DFT results

| Formula | Symmetry | Case | Functional | Remark | Result | experiment |
|---|---|---|---|---|---|---|
| Li3RhH4 | Cmcm | - | WC | - | calculated widest gap near the Fermi level 0.378 eV; calculated gap between filled and empty levels 0.378 eV | - |
| Ta2O5 | Cmmm | Te substituting for Ta, 12.5% Te | hybrid DFT (HSE06) | - | calculated widest gap near the Fermi level 1.827 eV; calculated gap between filled and empty levels 0.000 eV | undoped Ta2O5 (phase not stated): band gap 3.9 eV |
| MgHg3Se2Te2 | Cmm2 | neutral Hg on the Mg site, 32-atom cell | hybrid DFT (HSE06) | - | calculated widest gap near the Fermi level 0.426 eV; calculated gap between filled and empty levels 0.426 eV | - |
| MgCN2 | R-3m | Pd substituting for Mg, 1 in 16 | RS-DDH | doubtful | calculated widest gap near the Fermi level 3.583 eV | - |
| BaHfN2 | P4/nmm | Ta-on-Hf substitution, 1 in 8 | TASK | - | calculated widest gap near the Fermi level 1.806 eV; calculated gap between filled and empty levels 0.000 eV | undoped BaHfN2 (P4/nmm): band gap 2.17 eV (polycrystal, optical absorption edge) |
| Mg2Cd3S4Te | R3m | neutral Cd-on-Mg antisite (next to 1 S and 3 Te), 40-atom cell | r2SCAN+D3(BJ)-ATM | - | calculated widest gap near the Fermi level 0.696 eV; calculated gap between filled and empty levels 0.696 eV | - |